First-principles data

formula & symmetry & experiment & method & atomic volume [Å3/atom] \\
\hline
K2ReN3 & Cmcm & - & r²SCAN & 20.4 \\
CuCl-IV & - & CuCl (P63mc): volume 21.25 Å³/atom (diffraction) & r²SCAN & 17.3 \\
Ca4GeSe5 & I4 & - & PBEsol & 24.8 \\
Ca2MgHf9N3 & P-3m1 & - & PBEsol & 18.2 \\
CuHg$_{2}$GaSe$_{4}$ & Cm & - & PET-OMAD-S (machine-learned potential) & 24.9 \\
CaSi$_{2}$S$_{5}$ & I$\bar{4}$2d & - & r²SCAN & 22.8 \\
NiPtLi$_{12}$ & P2/m & - & PET-OMat-S (machine-learned potential) & 15.8 \\
2H-YCuO$_{2}$ & P6$_{3}$/mmc & - & r²SCAN & 15.3 \\